Simulation summary

* Ba-Ni-Pb compound BaNi$_{2}$Pb (P4mm, tetragonal), double counting: fixed, kelvin: 600: PBEsol+DMFT at 600 K with a fixed double counting magnetic-ion contribution to the states at the poorer edge of the DMFT gap (0 if there is no gap or a wide band sets it) 0.0 %
* InAl2P2As (I-4m2): PBE+D3 min. optical phonon freq. at Γ (imag. as negative) 76.78 1/cm
* SmPaP$_{2}$ (samarium protactinium phosphide) (R$\bar{3}$m, rhombohedral): r2SCAN formation energy -1.63 eV per atom
* LaAlGe (P63/mmc): r2SCAN atomic volume 23.7 A^3/atom; vs measured: LaAlGe (I41md): volume 23.23 Å³/atom (diffraction)
* AgBr (silver bromide) (P6$_{3}$/mmc, hexagonal): r2SCAN (remark: without LO-TO splitting) highest phonon wavenumber at q = 0 (without LO–TO splitting) 149 1/cm; vs measured: AgBr (Fm-3m): highest zone-centre phonon 79 cm⁻¹ (290 K, far-infrared reflection)
* NaGd2F7 (C2): PBE density ρ 5.71 g/cc, E$_{compound}$ − E$_{competing}$ phases 43 meV/atom, cohesive energy (E$_{coh}$) 5.41 eV per atom
* YNbP (yttrium niobium phosphide) (Pnma, orthorhombic): r2SCAN solar absorptance α$_{s}$ (flat surface) 50 %, −Re(ε)/Im(ε) at a wavelength of 633 nm 0.00, optical reflectance for 633 nm light 50 %, 633 nm reflectivity contrast between light polarizations 2 points, ω$_{p}$,mid/ω$_{p}$,max (principal values) 0.84
* Rb2CuRhCl6 (Cc), no spin: HSEsol computed direct gap E$_{g}$^dir 2.32 eV, density ρ 3.79 g/cc